First-principles data

- SnPbHgO2Cl2 (space group Cm, No. 8): DFT-PBEsol compression modulus 30 GPa
- Mo6Co5Si2 (space group C2/m, No. 12): DFT-r2SCAN compression modulus 254 GPa
- Ni2SiO4 (space group Pnma): r2SCAN+U compression modulus 162 GPa; vs measured: bulk modulus 165.3 GPa (olivine, single crystal, 298 K, adiabatic, Hill average of single-crystal constants, Brillouin scattering)
- Ru4AlSi3 (space group Im-3m, No. 229): DFT-PBEsol compression modulus 267 GPa
- NiPd2Co (space group I4/mmm, No. 139): PET-OMat-S (machine-learned potential) compression modulus 159 GPa
- Pd2Au2Zn3 (space group C2/m, No. 12): DFT-r2SCAN compression modulus 133 GPa
- brannerite-type MnV2O6 (space group C2/m): r2SCAN+U compression modulus 80 GPa
- Al3N2P (space group I-4m2): DFT-PBEsol compression modulus 146 GPa
- Nb3Mo2In2B5 (space group Cmcm, No. 63): r2SCAN+rVV10 compression modulus 175 GPa
- Ti2TaCu (space group I4/mmm, No. 139): PET-OMat-S (machine-learned potential) compression modulus 136 GPa
- ScCo2Ge2 (space group I4/mmm, No. 139): DFT-r2SCAN compression modulus 121 GPa
- LuAgOS (space group Cmme, No. 67): SevenNet-0 (machine-learned potential) compression modulus 93 GPa
- TaMn2Pt3 (space group P4/mmm, No. 123): DFT-r2SCAN compression modulus 201 GPa
- RhPt5Zn4 (space group P4/mmm, No. 123): DFT-r2SCAN compression modulus 208 GPa
- Zn2HfO4 (space group C2/m, No. 12): DFT-r2SCAN compression modulus 111 GPa
- NaSi3BO8 (space group P-1): PET-OMAD, Reuss's bound at 300 K, on a structure that the potential relaxed and DFT didn't compression modulus 61 GPa; vs measured: bulk modulus 68.7 GPa (triclinic feldspar, B ordered in T1o, high-pressure powder X-ray diffraction)
- NbVSi (space group Pnma): DFT-r2SCAN compression modulus 207 GPa
- Th(NO3)2(OH)2·2H2O (space group C2/c, No. 15): r2SCAN+rVV10 compression modulus 42 GPa
- MnTi2SbO8 (space group Cmmm, No. 65): r2SCAN+U compression modulus 203 GPa
- Co2Ni3Pt3 (space group Immm, No. 71): DFT-r2SCAN compression modulus 231 GPa
- Ti4MoBi (space group C2/m): PET-MAD-S 1.6 (machine-learned potential) compression modulus 118 GPa
- CdTiAlGa (space group Pmmm, No. 47), superlattice, 3/3 stacking: DFT-r2SCAN compression modulus 105 GPa
- CaAl2S4 (space group Cccm): PET-OMat-S (machine-learned potential) compression modulus 39 GPa
- MnFeCoRh (space group F-43m, No. 216): DFT-r2SCAN compression modulus 198 GPa